Q: What does PET-OMAD-S (machine-learned potential) give for wakefieldite (VYO4) (uniaxially strained by +1% along [001])?
A: The mean κ_lat (T = 300 K) is 6.735 W/(m K), the lattice thermal conductivity perpendicular to the c axis at 300 K is 5.599 W/(m K), the lattice thermal conductivity κL along c at 300 K is 9.006 W/(m K) and the average lattice thermal conductivity of the isotopically pure crystal at 300 K is 6.745 W/(m K).
In experiments on VYO4 (I41/amd), the thermal conductivity is 9.5 W/(m K) (single crystal, along c, undoped, approximate literature average). In experiments on unstrained VYO4 (I41/amd), the thermal conductivity is 8.9 W/(m K) (in the basal plane, 295 K, quasi-one-dimensional flash method).

Task: estimate the PET-OMAD-S+D3(BJ) (machine-learned potential) result for CuAu-type InCuSe2 ((001) plane strained biaxially by +1.5%).
Answer: mean κ_lat (T = 300 K) 6.323 W/(m K), lattice thermal conductivity perpendicular to the c axis at 300 K 6.888 W/(m K), lattice thermal conductivity κL along c at 300 K 5.194 W/(m K) and average lattice thermal conductivity of the isotopically pure crystal at 300 K 6.388 W/(m K)
Measurements on unstrained InCuSe2 (I-42d) find a thermal conductivity of 0.086 W/(cm K), or 8.6 W/(m K) (273 K). Measurements on unstrained InCuSe2 (chalcopyrite, I-42d) find a thermal conductivity of 3.7 W/(m K) (300 K) and a thermal conductivity of 0.086 W/(cm K).

Q: What does PET-OMat-S (machine-learned potential) give for Al2InP2Sb [I-4m2, #119] (at 4 GPa)?
A: The mean κ_lat (T = 300 K) is 21.63 W/(m K), the lattice thermal conductivity perpendicular to the c axis at 300 K is 24.85 W/(m K) and the average lattice thermal conductivity of the isotopically pure crystal at 300 K is 21.81 W/(m K).

Q: What does DFT (r2SCAN) give for Mg8Te7O [P3m1, #156]?
A: The mean κ_lat (T = 300 K) is 3.881 W/(m K), the lattice thermal conductivity perpendicular to the c axis at 300 K is 3.811 W/(m K), the lattice thermal conductivity κL along c at 300 K is 4.021 W/(m K) and the average lattice thermal conductivity of the isotopically pure crystal at 300 K is 3.976 W/(m K).

Task: estimate the DFT (r2SCAN) result for Cu2BaO2 [I4_1/amd, #141] (at 6 GPa).
Answer: mean κ_lat (T = 300 K) 3.534 W/(m K), lattice thermal conductivity perpendicular to the c axis at 300 K 3.910 W/(m K), lattice thermal conductivity κL along c at 300 K 2.783 W/(m K) and average lattice thermal conductivity of the isotopically pure crystal at 300 K 3.553 W/(m K)

Task: estimate the PET-MAD-S 1.6 (machine-learned potential) result for NaCl-type GaN.
Answer: mean κ_lat (T = 300 K) 11.97 W/(m K) and average lattice thermal conductivity of the isotopically pure crystal at 300 K 12.04 W/(m K)
As measured, GaN (wurtzite, P63mc) has a thermal conductivity of 2.2 W/(cm K), or 220 W/(m K) (300 K).

Task: estimate the PET-MAD-S 1.6+D3(BJ) (machine-learned potential) result for Mg2SrP2 [P-3m1, #164] (uniaxially strained by +0.8% along [0001]).
Answer: mean κ_lat (T = 300 K) 7.325 W/(m K), lattice thermal conductivity perpendicular to the c axis at 300 K 7.836 W/(m K), lattice thermal conductivity κL along c at 300 K 6.304 W/(m K) and average lattice thermal conductivity of the isotopically pure crystal at 300 K 7.432 W/(m K)

Q: What does DFT (r2SCAN) give for Al2ScCu3O6 [C2/m, #12]?
A: The mean κ_lat (T = 300 K) is 21.81 W/(m K) and the average lattice thermal conductivity of the isotopically pure crystal at 300 K is 22.03 W/(m K).

Q: What does DFT (PBEsol) give for Al2GaSc2N5 [R-3m, #166] (remark: doubtful: the k-mesh, or the interpolation on it, may be too coarse)?
A: The mean κ_lat (T = 300 K) is 9.929 W/(m K), the lattice thermal conductivity κL along c at 300 K is 5.876 W/(m K) and the average lattice thermal conductivity of the isotopically pure crystal at 300 K is 9.951 W/(m K).

Q: What does PET-OMAD-S+D3(BJ) (machine-learned potential) give for wurtzite BeO [P6_3mc, #186] ((10-10) plane strained biaxially by -2%)?
A: The mean κ_lat (T = 300 K) is 439.3 W/(m K), the lattice thermal conductivity perpendicular to the c axis at 300 K is 436.0 W/(m K), the lattice thermal conductivity κL along c at 300 K is 445.8 W/(m K) and the average lattice thermal conductivity of the isotopically pure crystal at 300 K is 447.2 W/(m K).
In the lab, unstrained BeO (P63mc) shows a thermal conductivity of 270 W/(m K) (ceramic, 298 to 573 K) and a thermal conductivity of 209 W/(m K) (311 K). In the lab, unstrained BeO (bromellite, P63mc) shows a thermal conductivity of 370 W/(m K) (in the basal plane).

Task: estimate the PET-OMAD-S (machine-learned potential) result for wurtzite ZnS [P63mc] (+2% biaxial strain in the (10-10) plane).
Answer: mean κ_lat (T = 300 K) 33.23 W/(m K), lattice thermal conductivity perpendicular to the c axis at 300 K 32.65 W/(m K), lattice thermal conductivity κL along c at 300 K 34.40 W/(m K) and average lattice thermal conductivity of the isotopically pure crystal at 300 K 36.55 W/(m K)
Experiment gives unstrained ZnS (F-43m) a thermal conductivity of 27 W/(m K) (m-ZnS grade). Experiment gives unstrained ZnS (cubic, F-43m) a thermal conductivity of 26.6 W/(m K) (single crystal, 298 K). Experiment gives unstrained ZnS (wurtzite, P63mc) a thermal conductivity of 27 W/(m K) (in the basal plane).

Task: estimate the DFT (PBEsol) result for ZnHgSSe [P3m1, #156] ((0001) plane strained biaxially by +3%) (remark: doubtful: two programs disagree under PBEsol).
Answer: mean κ_lat (T = 300 K) 1.391 W/(m K), lattice thermal conductivity perpendicular to the c axis at 300 K 1.499 W/(m K) and average lattice thermal conductivity of the isotopically pure crystal at 300 K 1.399 W/(m K)

Task: estimate the PET-OMat-S+D3(BJ) (machine-learned potential) result for Al3NAs2 [I-4m2, #119].
Answer: mean κ_lat (T = 300 K) 21.74 W/(m K), lattice thermal conductivity perpendicular to the c axis at 300 K 24.15 W/(m K) and average lattice thermal conductivity of the isotopically pure crystal at 300 K 21.74 W/(m K)

Q: What does DFT (PBEsol) give for Hg4SSe2Te [P-4m2, #115] (remark: doubtful: two programs disagree under PBEsol)?
A: The mean κ_lat (T = 300 K) is 0.749 W/(m K), the lattice thermal conductivity perpendicular to the c axis at 300 K is 0.825 W/(m K) and the lattice thermal conductivity κL along c at 300 K is 0.598 W/(m K).

Task: estimate the DFT (r2SCAN) result for ZnMg2As2 [P3m1, #156] ((0001) plane strained biaxially by -2.25%).
Answer: mean κ_lat (T = 300 K) 2.267 W/(m K), lattice thermal conductivity perpendicular to the c axis at 300 K 2.732 W/(m K), lattice thermal conductivity κL along c at 300 K 1.336 W/(m K) and average lattice thermal conductivity of the isotopically pure crystal at 300 K 2.296 W/(m K)

Q: What does PET-MAD-S 1.6 (machine-learned potential) give for BeTe [F-43m] (+0.5% uniaxial strain along [001])?
A: The mean κ_lat (T = 300 K) is 74.63 W/(m K), the lattice thermal conductivity perpendicular to the c axis at 300 K is 74.14 W/(m K), the lattice thermal conductivity κL along c at 300 K is 75.60 W/(m K) and the average lattice thermal conductivity of the isotopically pure crystal at 300 K is 124.3 W/(m K).

Q: What does DFT (r2SCAN) give for spinel Ga2ZnO4 (at 6 GPa)?
A: The mean κ_lat (T = 300 K) is 32.36 W/(m K) and the average lattice thermal conductivity of the isotopically pure crystal at 300 K is 33.00 W/(m K).
Measurements on Ga2ZnO4 (spinel, Fd-3m) at ambient pressure find a thermal conductivity of 22.1 W/(m K) (single crystal, 298 K).